First-principles data

1. PtTe2 (space group P63mc, No. 186): r2SCAN+rVV10 E above hull 13 meV per atom, cohesion energy 4.12 eV/atom, Fermi-level density of states 0.30 per eV per atom, band-structure Sommerfeld coefficient γ_band 2.13 mJ/(mol K²), density 9.43 g/cm^3, spin-orbit-corrected formation energy per atom -0.389 eV/atom; vs observed: PtTe2 (P-3m1): formation enthalpy = -81 kJ/mol, or -0.28 eV/atom (powder, 298.15 K, calorimetry); PtTe2 (moncheite, P-3m1): density = 10.16 g/cm³
2. Ti3S (space group P6322, No. 182), in the Zr3S lattice: PBEsol+DMFT Sommerfeld coefficient γ 12.296 mJ/(mol K²)
3. LaFePdSb2 (space group P4/nmm, No. 129): PBEsol+DMFT Sommerfeld coefficient γ 15.795 mJ/(mol K²)
4. BaCoRhGe2 (space group I-4m2): r²SCAN E above hull 56 meV per atom, cohesion energy 4.54 eV/atom, Fermi-level density of states 0.26 per eV per atom, band-structure Sommerfeld coefficient γ_band 3.05 mJ/(mol K²), density 7.17 g/cm^3
5. CaLaGa (space group Cmcm): r²SCAN E above hull 64 meV per atom, cohesion energy 3.40 eV/atom, Fermi-level density of states 0.52 per eV per atom, band-structure Sommerfeld coefficient γ_band 3.69 mJ/(mol K²), density 4.17 g/cm^3
6. VHfS3Se (space group P3m1, No. 156): PBEsol+DMFT Sommerfeld coefficient γ 33.144 mJ/(mol K²)
7. Ba3AlHO4 (space group Pnma, No. 62): r²SCAN vibrational entropy S_vib at T = 50 K 26.1 J/(mol K), vibrational entropy S_vib at T = 100 K 79.2 J/(mol K), vibrational entropy S_vib at T = 200 K 164.7 J/(mol K), vibrational entropy S_vib at T = 298 K 229.5 J/(mol K), vibrational entropy S_vib at T = 600 K 365.4 J/(mol K), vibrational entropy S_vib at T = 1000 K 474.3 J/(mol K)
8. YbOCl (space group R-3m, No. 166): r2SCAN+rVV10 vibrational entropy S_vib at T = 50 K 6.3 J/(mol K), vibrational entropy S_vib at T = 100 K 22.8 J/(mol K), vibrational entropy S_vib at T = 200 K 54.6 J/(mol K), vibrational entropy S_vib at T = 298 K 78.6 J/(mol K), vibrational entropy S_vib at T = 600 K 126.9 J/(mol K), vibrational entropy S_vib at T = 1000 K 164.1 J/(mol K)
9. KCuSe (space group P63/mmc, No. 194): r²SCAN vibrational entropy S_vib at T = 50 K 15.6 J/(mol K), vibrational entropy S_vib at T = 100 K 46.5 J/(mol K), vibrational entropy S_vib at T = 200 K 90.9 J/(mol K), vibrational entropy S_vib at T = 298 K 119.1 J/(mol K), vibrational entropy S_vib at T = 600 K 170.4 J/(mol K), vibrational entropy S_vib at T = 1000 K 208.5 J/(mol K)
10. EuMgNi2Ge2 (space group P-3m1): r²SCAN E above hull 5 meV per atom, cohesion energy 4.03 eV/atom, Fermi-level density of states 0.59 per eV per atom, band-structure Sommerfeld coefficient γ_band 8.40 mJ/(mol K²), density 6.98 g/cm^3
11. AcRuAsH (space group P4/nmm, No. 129): r²SCAN E above hull 36 meV per atom, cohesion energy 4.63 eV/atom, Fermi-level density of states 0.44 per eV per atom, band-structure Sommerfeld coefficient γ_band 4.16 mJ/(mol K²), density 9.03 g/cm^3, spin-orbit-corrected formation energy per atom -0.873 eV/atom
12. half-Heusler HfCoBi: GGA-PBEsol lowest optical-branch frequency at the BZ center (negative for an imaginary mode) 151.1 cm^-1, mean clamped-ion dielectric constant 19.76, average linear CTE at 300 K 8.289 ppm/K, thermodynamic Grüneisen parameter γth at 300 K 1.666, heat capacity at 300 K under constant pressure 72.00 J/(mol K), entropy at 298.15 K 106.20 J/(mol K)
13. ordered W0.5Mo0.5TeS (space group P-6m2, No. 187): r2SCAN+rVV10 isochoric molar heat capacity at 50 K 16.5 J/(mol K), isochoric molar heat capacity at 100 K 38.4 J/(mol K), isochoric molar heat capacity at 200 K 60.3 J/(mol K), isochoric molar heat capacity at 298 K 67.5 J/(mol K), isochoric molar heat capacity at 600 K 72.9 J/(mol K), isochoric molar heat capacity at 1000 K 74.1 J/(mol K)
14. ErCo2In (space group Pmma, No. 51): PBEsol, harmonic top-to-bottom frequency ratio of the lowest-lying gap in the PBEsol phonon spectrum (1 when there is no gap) 1, PBEsol zero-point energy 25.6 meV per atom, S_vib (298 K, PBEsol) 151.6 J/(mol K)
15. Pb2BiUO8 (space group Cmmm): r²SCAN E above hull 85 meV per atom, cohesion energy 4.79 eV/atom, Fermi-level density of states 0.22 per eV per atom, band-structure Sommerfeld coefficient γ_band 6.2 mJ/(mol K²), density 8.83 g/cm^3, spin-orbit-corrected formation energy per atom -1.711 eV/atom
16. SrBi3 (space group Pm-3m, No. 221): r2SCAN+rVV10, harmonic, at constant volume CV(298 K) from r2SCAN harmonic phonons 98.8 J/(mol K)
17. ZrAgB (space group Cmcm, No. 63): r²SCAN E above hull 26 meV per atom, cohesion energy 5.46 eV/atom, Fermi-level density of states 0.30 per eV per atom, band-structure Sommerfeld coefficient γ_band 2.10 mJ/(mol K²), density 8.04 g/cm^3
18. IrCo (space group P-6m2): PBEsol+DMFT Sommerfeld coefficient γ 20.22 mJ/(mol K²)
19. non-crystalline TaSiAlTiOx (Ta:Si:Al:Ti = 51:19:15:15): r2SCAN+rVV10 (remark: a learned potential made the glass) vibrational entropy at 300 K 2.16 k_B per atom, zero-point energy 80.7 meV per atom
20. K3Fe2O4 (space group Fdd2, No. 43): r2SCAN+U vibrational entropy S_vib at T = 50 K 19.8 J/(mol K), vibrational entropy S_vib at T = 100 K 71.1 J/(mol K), vibrational entropy S_vib at T = 200 K 166.5 J/(mol K), vibrational entropy S_vib at T = 298 K 238.5 J/(mol K), vibrational entropy S_vib at T = 600 K 382.5 J/(mol K), vibrational entropy S_vib at T = 1000 K 494.1 J/(mol K)
21. GaGe2Sb (space group R3m, No. 160): r2SCAN, harmonic, at constant volume CV(298 K) from r2SCAN harmonic phonons 94.0 J/(mol K)
22. CaPd4Bi (space group F-43m, No. 216): r²SCAN E above hull 73 meV per atom, cohesion energy 3.89 eV/atom, Fermi-level density of states 0.82 per eV per atom, band-structure Sommerfeld coefficient γ_band 11.52 mJ/(mol K²), density 10 g/cm^3, spin-orbit-corrected formation energy per atom -0.402 eV/atom
23. BaNiCuZn (space group R3m, No. 160): r²SCAN E above hull 10 meV per atom, cohesion energy 3.15 eV/atom, Fermi-level density of states 0.51 per eV per atom, band-structure Sommerfeld coefficient γ_band 4.76 mJ/(mol K²), density 6.31 g/cm^3
24. Sc4Pt4Bi3Sb (space group P-43m): PET-OMAD-S (machine-learned potential) average linear CTE at 300 K 10.11 ppm/K, thermodynamic Grüneisen parameter γth at 300 K 1.799, heat capacity at 300 K under constant pressure 290.8 J/(mol K), entropy at 298.15 K 450.4 J/(mol K)
25. Sc3NiIr2 (space group P4/mmm): r²SCAN E above hull 20 meV per atom, cohesion energy 6.07 eV/atom, Fermi-level density of states 0.45 per eV per atom, band-structure Sommerfeld coefficient γ_band 6.30 mJ/(mol K²), density 9.82 g/cm^3, spin-orbit-corrected formation energy per atom -0.891 eV/atom
26. Ni6Zn5Ge (space group Immm, No. 71): r²SCAN E above hull 0.0 meV per atom, cohesion energy 3.52 eV/atom, Fermi-level density of states 0.38 per eV per atom, band-structure Sommerfeld coefficient γ_band 10.7 mJ/(mol K²), density 8.92 g/cm^3
27. LaNiSiN(100) slab (space group P4/nmm, No. 129), slab thickness = 5.7 Å: PBEsol+DMFT Sommerfeld coefficient γ 3.380 mJ/(mol K²)
28. D022 NbAl3 (space group I4/mmm, No. 139): PET-OMAD-S (machine-learned potential) entropy at 298.15 K 94.72 J/(mol K)
29. LaRhP2 (space group R-3m, No. 166): r²SCAN E above hull 90 meV per atom, cohesion energy 5.25 eV/atom, Fermi-level density of states 0.016 per eV per atom, band-structure Sommerfeld coefficient γ_band 0.16 mJ/(mol K²), density 6.74 g/cm^3
30. LiBa3GaP2H2S (space group Pmm2, No. 25): a learned potential, harmonic, on a structure that the potential relaxed and DFT didn't first phononic band gap edge ratio from a machine-learned interatomic potential (upper/lower, 1 when there is no gap) 1.24, vibrational zero-point energy calculated with a machine learning force field 58.7 meV per atom, vibrational entropy at 298 K from a machine-learning potential 280 J/(mol K)
31. Sm3Rh2 (space group R-3, No. 148): r²SCAN Fermi-level density of states 0.60 per eV per atom, band-structure Sommerfeld coefficient γ_band 7.10 mJ/(mol K²), density 8.94 g/cm^3
32. cubic K2SiH6: GGA-PBEsol (remark: doubtful) average linear CTE at 300 K 41.03 ppm/K, thermodynamic Grüneisen parameter γth at 300 K 1.643, heat capacity at 300 K under constant pressure 111.96 J/(mol K), entropy at 298.15 K 126.27 J/(mol K)